DFT results

With PBEsol, we obtain for Rh (Fm-3m, #225) (under 20 GPa pressure) a mean linear thermal expansion coefficient at 300 K of 5.443 10⁻⁶/K, a mean Grüneisen parameter at 300 K of 2.092, a heat capacity at constant pressure at 300 K of 24.00 J/(mol K) and an entropy at 298.15 K of 27.74 J/(mol K). When Rh (Fm-3m) at ambient pressure is measured, the Grüneisen parameter is 2.23 and the heat capacity is 24.7 J/(mol K) (273 to 373 K, mean over 0-100 C). When Rh (fcc, Fm-3m) at ambient pressure is measured, the linear thermal expansion coefficient is 8.3 10⁻⁶/K (293 to 373 K) and the standard entropy is 31.8 J/(mol K) (298 K).
Calculations on InNaS2 (R-3m, #166) with PBEsol yield an entropy at 298.15 K of 128.84 J/(mol K).
With self-consistent phonons (a learned potential corrected by r²SCAN+rVV10, on DFT's structure as the potential relaxed it when warm), we obtain for Sc2Te3 (Fddd) a temperature from which it is stable by SCPH in a potential corrected to r2SCAN of 0.0 K, a static frequency of the softest mode that doubles the cell at 600 K by SCPH in a potential corrected to r2SCAN of 26 cm⁻¹, a static frequency of the lowest optical mode at Γ at 600 K by SCPH in a potential corrected to r2SCAN of 45 cm⁻¹, a lowest static frequency in the superlattice at 600 K by SCPH in a potential corrected to r2SCAN of 26 cm⁻¹, a vibrational entropy at 600 K by SCPH in a potential corrected to r2SCAN of 281.5 J/(mol K) and a vibrational free energy at 600 K by SCPH in a potential corrected to r2SCAN of -193.4 meV per atom.
With a learned potential, harmonic, at constant volume, on a structure that the potential relaxed and DFT didn't, we obtain for Rh3H8 (Pm-3m, #221) a harmonic heat capacity at 298 K by a learned potential of 112 J/(mol K).
Calculations on cubic SrF2 (Fm-3m) with PET-OMAD-S (machine-learned potential) yield a mean linear thermal expansion coefficient at 300 K of 18.89 10⁻⁶/K, a mean Grüneisen parameter at 300 K of 1.760, a heat capacity at constant pressure at 300 K of 70.17 J/(mol K) and an entropy at 298.15 K of 82.74 J/(mol K). In experiments on it, the linear thermal expansion coefficient is 17.9 10⁻⁶/K (fluorite, 293 K), the Grüneisen parameter is 1.62 (298 K, from thermal expansion, thermal and elastic data), the heat capacity is 69.9 J/(mol K) (295 K) and the standard entropy is 82.13 J/(mol K) (298 K).
With PET-MAD, anharmonic (SCPH), at 300 K, on a structure that the potential relaxed and DFT didn't, we obtain for AlBO3 (P21/c) (temperature: 300) a volume at 300 K by SCPH in a learned potential of 7.82 Å³ per atom and a vibrational entropy at 300 K by SCPH in a learned potential of 42.5 J/(mol K). Experiment gives AlBO3 (R-3c) a volume of 7.91 Å³/atom (diffraction).
Calculations on Co2CaSi2 (I4/mmm, #139) with PBEsol, harmonic yield a ratio of the lowest phonon gap's upper edge to its lower (1 if there is no gap) by PBEsol of 1.37, a zero-point energy by PBEsol of 49.5 meV per atom and a vibrational entropy at 298 K by PBEsol of 112.5 J/(mol K).
Calculations on W3V (Fm-3m, #225) with PET-OMAD-S (machine-learned potential) yield a mean linear thermal expansion coefficient at 300 K of 5.273 10⁻⁶/K, a mean Grüneisen parameter at 300 K of 1.630, a heat capacity at constant pressure at 300 K of 94.08 J/(mol K) and an entropy at 298.15 K of 123.80 J/(mol K).
Calculations on β-Pd3Mg (Pm-3m, #221) with PBEsol yield a lowest optical phonon at the zone centre (negative if imaginary) of 140.1 cm⁻¹, a mean linear thermal expansion coefficient at 300 K of 11.94 10⁻⁶/K, a mean Grüneisen parameter at 300 K of 2.023, a heat capacity at constant pressure at 300 K of 98.64 J/(mol K) and an entropy at 298.15 K of 136.92 J/(mol K).
With PBEsol, we obtain for rock-salt PbSe a mean linear thermal expansion coefficient at 300 K of 18.22 10⁻⁶/K, a mean Grüneisen parameter at 300 K of 2.051, a heat capacity at constant pressure at 300 K of 50.78 J/(mol K) and an entropy at 298.15 K of 100.46 J/(mol K). Experimentally, it has a linear thermal expansion coefficient of 19.4 10⁻⁶/K (298 K), a Grüneisen parameter of 2 (powder, 298 K, thermodynamic), a heat capacity of 50.3 J/(mol K) (NaCl type, 300 K) and a standard entropy of 102.5 J/(mol K) (298 K).
With PBEsol, we obtain for sulvanite-type NbCu3Te4 a lowest optical phonon at the zone centre (negative if imaginary) of 65.31 cm⁻¹, a mean linear thermal expansion coefficient at 300 K of 11.95 10⁻⁶/K, a mean Grüneisen parameter at 300 K of 0.833, a heat capacity at constant pressure at 300 K of 192.56 J/(mol K) and an entropy at 298.15 K of 311.04 J/(mol K).
Calculations on α-Fe2O3 with harmonic phonons (r²SCAN, with PBE+U's Born charges) yield a vibrational entropy at 298 K by r2SCAN of 88.0 J/(mol K), a lowest phonon among the waves that double the cell (negative if imaginary) by r2SCAN of 113 cm⁻¹, a highest phonon at Γ without the LO shift by r2SCAN of 636 cm⁻¹, a mean phonon frequency by r2SCAN of 355 cm⁻¹, a zero-point energy by r2SCAN of 65.9 meV per atom and a most imaginary phonon (negative, or 0 if there is none) by r2SCAN of 0 cm⁻¹. Experiment gives it a standard entropy of 87.61 J/(mol K) (hematite, 298.15 K) and a highest zone-centre phonon of 614 cm⁻¹ (corundum-type alpha, powder, Raman).
Calculations on rock-salt RbH with PBE (remark: doubtful) yield a mean linear thermal expansion coefficient at 300 K of 42.84 10⁻⁶/K, a mean Grüneisen parameter at 300 K of 1.224, a heat capacity at constant pressure at 300 K of 41.78 J/(mol K) and an entropy at 298.15 K of 64.60 J/(mol K).
Calculations on Mg2SiGeO6 (R3, #146) with PBEsol yield an entropy at 298.15 K of 125.8 J/(mol K), a long-wavelength refractive index (mean over directions) of 1.843 and a birefringence (extraordinary less ordinary index) of -0.077.
With PBEsol, we obtain for perovskite-type Rh3YB (Pm-3m, #221) a lowest optical phonon at the zone centre (negative if imaginary) of 115.3 cm⁻¹, a mean linear thermal expansion coefficient at 300 K of 7.448 10⁻⁶/K, a mean Grüneisen parameter at 300 K of 1.770, a heat capacity at constant pressure at 300 K of 111.50 J/(mol K) and an entropy at 298.15 K of 144.10 J/(mol K).
With a learned potential, harmonic, at constant volume, on a structure that the potential relaxed and DFT didn't, we obtain for RhTi3H4 (P4/mmm, #123) a harmonic heat capacity at 298 K by a learned potential of 99.2 J/(mol K).